formula, symmetry, case, method, remark, result, experiment
Na₂Pd₃Ge (10-11) surface, R-3m, another cut, r2SCAN+rVV10, -, specific surface energy 1.1 J/m², -
BaNdO(BO₃), P-62m, -, DFT-r2SCAN, -, theoretical density 5.53 g/cm3; decomposition energy (negative if stable) 0 meV per atom, -
AuYS2, P3m1, -, PET-OMat-S (machine-learned potential), -, incompressibility 50 GPa, -
Al₃Ag, P4/mmm, on the lattice of Ru3Ag, DFT-PBEsol, -, ⟨ρλ⟩ (orientational average) 7.552 10⁻¹⁶ Ω m²; basal-plane resistivity scaling figure of merit (ρ_0λ) 6.556 10⁻¹⁶ Ω m²; ρ_0 × λ (∥ c) 10.84 10⁻¹⁶ Ω m²; VRH Poisson's ratio 0.324; polycrystalline longitudinal sound velocity 6.851 km s⁻¹; transverse acoustic velocity v_T in polycrystalline form 3.495 km s⁻¹, -
Ba₃ZnNb₂O₉, P-3m1, -, DFT-r2SCAN, -, "frequency of the highest optical mode at q = 0 neglecting LO–TO splitting 784 1/cm; phonon frequency ω of the strongest Raman-active mode with 120 < ω < 400 cm⁻¹ 374 1/cm; scattering efficiency S of the strongest band at Raman shifts from 120 to 400 cm⁻¹ 88.1 10⁻⁹ per cm and steradian; total Raman dS/dΩ (non-LO modes, 120–400 cm⁻¹) 118.4 10⁻⁹ per cm and steradian; Raman area ratio A_peak/A_total (strongest peak within 120–400 cm⁻¹ over full spectrum) 14 %", "highest zone-centre phonon = 783.7 cm⁻¹ (powder, 295 K, Raman)"
alpha-cristobalite GeO₂, -, -, DFT-PBEsol, -, c33 39.67 GPa; c44 43.51 GPa; polycrystalline longitudinal sound velocity 3.635 km s⁻¹; transverse acoustic velocity v_T in polycrystalline form 2.470 km s⁻¹; Debye characteristic temperature from elastic data 326.2 K, "GeO2 (amorphous): longitudinal speed of sound = 3.61 km/s (290 K), transverse speed of sound = 2.21 km/s (290 K), Debye temperature = 307 K (from elastic constants, sound velocities)"
Ba₃Fe₂O₇, Cmce, -, "r2SCAN+U fit to orders, mean field", -, MFA Curie temperature from a fit to different magnetic orderings 528 K, -
LiMgIrGe, F-43m, "wavelength: 532, thickness: 10", "PBEsol, for the best-conducting or the mean polarisation", above a zero of ε1 at 1.98 eV that is too damped to count, ħω_p of the lowest plasmon (most conductive polarisation or polarisation average) 18.18 eV, -
Na₃Li₂Ge₂S₅, P-1, "gap: HSE06, wavelength: 589, thickness: 500", "r2SCAN with independent particles and HSE06's gap, at long wavelengths", -, long-wavelength refractive index (IPA) 2.15; long-wavelength birefringence in the independent-particle approximation 0.056, -
Tl₃AsTe₃, P2₁3, -, r2SCAN+rVV10, -, ΔE_f -0.2 eV atom⁻¹, -
PbNb5Se8, C2/m, -, DFT-r2SCAN, the magnetic order is undecided, largest atomic magnetic moment 0.09 μB; μ_0M 0.01 T; spin polarization ratio at the Fermi energy (absolute value) 10 %; energy of the lowest non-ferromagnetic order relative to the ferromagnetic state 1 meV per magnetic atom, -
rhombohedral GeTe, -, +1% biaxial strain in the (11-20) plane, DFT (LDA), -, theoretical E_g (direct) 0.583 eV, -
TeO₂, P-42₁m, -, r2SCAN+D4, -, ΔE_f -1.1 eV atom⁻¹, "TeO2 (P41212): formation enthalpy = -321 kJ/mol, or -1.109 eV/atom (298 K)"
Y3H2, P63/mmc, -, r2SCAN+rVV10, -, magnetic moment 0.0 Bohr magnetons per atom, -
"BN: monolayer hexagonal BN with 3 Si added, structure c1fe82", -, -, PBEsol, -, energy relative to the initial configuration -0.86 eV, -
RbTaO₃, R3m, -, DFT-r2SCAN, -, "frequency of the highest optical mode at q = 0 neglecting LO–TO splitting 535 1/cm; scattering efficiency S of the strongest band at Raman shifts from 120 to 400 cm⁻¹ 1984.0 10⁻⁹ per cm and steradian; total Raman dS/dΩ (non-LO modes, 120–400 cm⁻¹) 6342.5 10⁻⁹ per cm and steradian; Raman area ratio A_peak/A_total (strongest peak within 120–400 cm⁻¹ over full spectrum) 27 %", -
ZrPtBe, P-62m, -, DFT-r2SCAN, -, ΔE_f -0.9 eV atom⁻¹, -
NaCuSe, P6₃/mmc, -, HSE06+D3, -, static dielectric constant 10, -
Fe₄Pt₃Au, P4/mmm, -, DFT-PBE, -, ΔE_f -0.1 eV atom⁻¹, -
Cs₂SnBr₂Cl₄, I4/mmm, -, DFT-PBEsol, -, volume per atom 32 A^3/atom, -
K₄I₃Cl, Pm-3m, -, PBE+D3(BJ), doubtful: it includes the strain energy of another functional's geometry, ΔE_f -1.9 eV atom⁻¹, -
LiBiTe2, Cm, -, r2SCAN+D4, -, volume per atom 30 A^3/atom, -
KTiPBr, R3m, "(11-20) surface, 7.5 Å film", DFT (LDA), "doubtful: the cells may differ in a second way, such as a distortion that only some of them made, so their differences needn't come from the stated change", largest on-site spin moment 0.000 μB, -
YBeB, P63/mmc, -, DFT-r2SCAN, -, volume per atom 14 A^3/atom, -